First-principles data

According to LDA, GeSSe (space group P3m1) (under uniaxial strain of -0.5% in the [0001] direction) has an atomic volume of 20.0 Å³ per atom.
At the r²SCAN level, BeAu (space group Pm-3m) shows an atomic volume of 12.8 Å³ per atom. As measured, BeAu (P213) has a volume of 12.71 Å³/atom (diffraction).